{"formula": "ScUO4", "sg": "P21/c", "xc": "r2SCAN+U", "C44 [GPa]": 95.3, "C55 [GPa]": 75.3, "C66 [GPa]": 124, "C15 [GPa]": 46.9, "C25 [GPa]": -0.8, "C35 [GPa]": 48.5}
{"formula": "K3CrS4", "sg": "Fmm2", "xc": "r2SCAN+rVV10", "ωp [eV]": 1.12, "rms electron group velocity at EF [×10⁵ m/s]": 1.40, "interconnect figure of merit ρλ [×10⁻¹⁶ Ω m²]": 59.6, "lowest plasma frequency ωp [eV]": 0.79, "largest principal value of ωp [eV]": 1.31, "ρλ along the most favorable axis [×10⁻¹⁶ Ω m²]": 46.2}
{"formula": "C9H6F3NOS", "sg": "P21", "xc": "r2SCAN+rVV10", "∂Eg/∂p [meV/GPa]": -138, "computed band-gap deformation potential dE_g/d ln V [eV]": 1.55, "computed V(∂Eg^dir/∂V) [eV]": 1.52, "incompressibility K [GPa]": 11.2}
{"formula": "LiNiSbO4", "sg": "Imma", "xc": "r2SCAN+U", "enthalpy of formation [eV per atom]": -1.74}
{"formula": "Sr2ZnSbP", "sg": "P21/m", "case": "p-type carriers", "xc": "r2SCAN+SOC", "remark": "The undoped crystal's own electrons and holes change the coefficient by 10 μV/K or more up to 10¹⁸ per cm³ at 900 K, and the second set's often at heavier doping and lower temperature too. Those values hang on the gap, and on giving electrons and holes the same relaxation time. r2SCAN usually makes a gap too narrow. HSE06 gives these bands a gap of 0.97 eV", "thermoelectric power at 300 K and a carrier density of 1e+18 cm⁻³ [μV/K]": 356, "thermoelectric power at 300 K and a carrier density of 1e+19 cm⁻³ [μV/K]": 172, "thermoelectric power at 300 K and a carrier density of 1e+20 cm⁻³ [μV/K]": 54}
{"formula": "SrCdAsI", "sg": "R-3m", "xc": "rVV10", "directional harmonic mean hole mass ⟨1/mh*⟩⁻¹ [m_0]": 0.265, "Hill-averaged shear modulus GH [GPa]": 13.66, "Young's modulus (Voigt–Reuss–Hill average) [GPa]": 34.98, "second-order elastic constant C11 [GPa]": 56.72, "second-order elastic constant C12 [GPa]": 19.58}
{"formula": "MoRe5B2", "sg": "Amm2", "xc": "DFT-r2SCAN", "theoretical density [g/cm^3]": 17.53, "energy relative to the most stable decomposition products [meV atom⁻¹]": 7, "cohesion energy [eV per atom]": 7.21, "electronic DOS g(EF) [per eV per atom]": 0.55}
{"formula": "BaZnSnS4", "sg": "Fdd2", "case": "N_S center, site multiplicity 16, Wyckoff letter b, coordinates 0.03, 0.38, 0.63", "xc": "r2SCAN+rVV10 with HSE06 band edges", "E_CBM - E(2+/0) [eV]": 2.85, "E(0/−) - E_VBM [eV]": 1.15, "E_CBM - E(0/−) [eV]": 2.26}
{"formula": "Na3Ga(HPO4)(PO4)(OH)", "sg": "C2/m", "xc": "DFT-r2SCAN", "electron effective mass along b [m_0]": 0.48, "electron effective mass along a direction 30° from [001] [m_0]": 0.50, "electron effective mass along an axis tilted 10 degrees from [101] [m_0]": 0.53}
{"formula": "CdP2", "sg": "Pna21", "case": "-1% uniaxial deformation along [010]", "xc": "DFT-r2SCAN", "remark": "without LO-TO splitting", "highest-frequency Γ mode without LO–TO splitting [1/cm]": 465, "experimental value": "unstrained CdP2 (P43212): highest zone-centre phonon 465.7 cm⁻¹ (single crystal, infrared reflectance)"}
{"formula": "SrAuIn", "sg": "Pnma", "case": "neutral v_Sr center, Sr-rich", "xc": "DFT-r2SCAN", "formation energy [eV]": 2.36}
{"formula": "Ru2Hf2C3", "sg": "C2/m", "xc": "DFT-r2SCAN", "DOS within ~0.2 eV of EF [states/eV per atom]": 0.495}
{"formula": "SrAg2O4", "sg": "I41/a", "xc": "DFT-r2SCAN", "first moment of the normalized silver partial phonon density of states [1/cm]": 202, "first moment of the normalized strontium partial phonon density of states [1/cm]": 136, "first moment of the normalized oxygen partial phonon density of states [1/cm]": 422}
{"formula": "PrCr2Al20", "sg": "Fd-3m", "xc": "DFT-r2SCAN", "interband ε2 at 3 eV": 20, "interband ε2 at 5 eV": 7.0}
{"formula": "Ag2AlGaO4", "sg": "P-3m1", "case": "SL with (m, n) = (1, 1)", "xc": "DFT (LDA)", "remark": "doubtful: it includes the strain energy of another functional's geometry", "enthalpy of formation [eV per atom]": -1.86}
{"formula": "CdTiTeO6", "sg": "P312", "xc": "HSE06+BSE", "ground-state direct-exciton binding energy [eV]": 0.736, "EX (lowest bright state) [eV]": 3.396, "index of refraction at 589 nm (excitons included)": 2.207}
{"formula": "RuCuIn", "sg": "P4/nmm", "xc": "DFT-r2SCAN", "lowest zone-centre optic mode frequency (negative when imaginary) [1/cm]": 69.11}
{"formula": "Ga4Bi2AsSb", "sg": "P3m1", "xc": "DFT-PBEsol", "V/N [Å³/atom]": 28.5}
{"formula": "K3TlMn2Br8", "sg": "P-3m1", "xc": "r2SCAN+U+rVV10", "net magnetization [μ_B/atom]": 0.00}
{"formula": "Ba2IrGa2", "sg": "R-3m", "xc": "r2SCAN+rVV10", "Ga quadrupolar coupling magnitude [MHz]": 39.4, "highest-frequency Ga NQR line [MHz]": 19.7}
{"formula": "Ca3Au2Ga4", "sg": "C2/m", "case": "(20-1) slab, terminated by a half layer of Ca, with Au beneath", "xc": "DFT-r2SCAN", "work function [eV]": 3.24}
{"formula": "C26H20N4O18Tb2", "sg": "P-1", "xc": "r2SCAN+rVV10", "per-atom electron population of the occupied C(2p) states": 2.6, "normalized first moment of the occupied C 2p projected density of states about the VBM [eV]": -5.08, "per-atom electron population of the occupied O(2p) states": 4.7, "normalized first moment of the occupied O 2p projected density of states about the VBM [eV]": -2.83}
{"formula": "NiPd5Zn6", "sg": "Cmmm", "xc": "DFT-r2SCAN", "C44 [GPa]": 88.3, "C55 [GPa]": 89.3, "C66 [GPa]": 71.6}
{"formula": "Bi2OSe2", "sg": "P4/nmm", "xc": "derived from AMSET without the carriers' screening of phonons (r2SCAN's bands fitted to HSE06's, with spin-orbit coupling), and from the phonons' Boltzmann equation (r2SCAN+rVV10)", "maximum p-type thermoelectric figure of merit at 600 K (κL scaled from 300 K)": 0.73}
{"formula": "I4/mcm Pt3Ge(101) on Pm-3m BaSnO3(100)", "xc": "r2SCAN+rVV10", "remark": "this method failed a lab check: work of separation", "work of separation (WoS) [J m⁻²]": 1.75}
{"formula": "CaLa3Co2O8", "sg": "Cm", "xc": "r2SCAN+U", "B/G": 2.10, "speed of longitudinal sound waves [km s⁻¹]": 6.03, "shear wave velocity [km s⁻¹]": 3.25, "average sound velocity [km s⁻¹]": 3.63, "T_Debye [K]": 457, "minimum phonon thermal conductivity [W/(m K)]": 1.2}
{"formula": "MgCdSe2", "sg": "P-4m2", "xc": "r2SCAN+rVV10", "rate of change of the top mode's frequency with pressure [cm-1/GPa]": 6.7, "Grüneisen parameter of the highest-frequency mode": 1.22, "lowest Grüneisen parameter among modes from 50 cm-1 upward": -2.5, "B [GPa]": 52}
{"formula": "Cs8Hf2Zr2Ti11GeO35Te", "sg": "P1", "xc": "DFT-r2SCAN", "V/N [Å³/atom]": 18.4}
{"formula": "TiMoCo2Si2", "sg": "I-42d", "xc": "DFT-HSE06", "computed minimum direct band gap [eV]": 1.23}
{"formula": "Nb4GaGe", "sg": "P4/mcc", "xc": "DFT-r2SCAN", "L* value": 79, "colour parameter a*": 0.00, "b* (CIELAB color)": 0.00, "CIE 1976 a,b chroma": 0.00}
{"formula": "LaPdSbO6", "sg": "P312", "case": "v_Pd center, chemical potential limit: equilibrium with host decomposition phases", "xc": "r2SCAN with HSE06 band edges", "remark": "further charges may be stable", "defect formation energy of the +2 charge state for EF at the valence band edge [eV]": 5.09, "defect formation energy of the +1 charge state for EF at the valence band edge [eV]": 4.59, "defect formation energy of the 0 charge state for EF at the valence band edge [eV]": 5.86, "defect formation energy of the -1 charge state for EF at the valence band edge [eV]": 7.48, "defect formation energy of the -2 charge state for EF at the valence band edge [eV]": 9.29, "defect formation energy of the -4 charge state for EF at the valence band edge [eV]": 13.34}
{"formula": "SrCaZnP2", "sg": "Cmc21", "xc": "r2SCAN+SOC", "remark": "The undoped crystal's own electrons and holes change the coefficient by 10 μV/K or more up to 10¹⁸ per cm³ at 600 K and up to 10¹⁹ at 900 K, and the second set's often at heavier doping and lower temperature too. Those values hang on the gap, and on giving electrons and holes the same relaxation time. r2SCAN usually makes a gap too narrow. HSE06 gives these bands a gap of 0.99 eV", "σ/τ at zero doping and T = 300 K [×10¹⁸ per Ω m s]": 2e-05, "σ/τ at zero doping and T = 600 K [×10¹⁸ per Ω m s]": 0.017, "σ/τ at zero doping and T = 900 K [×10¹⁸ per Ω m s]": 0.20}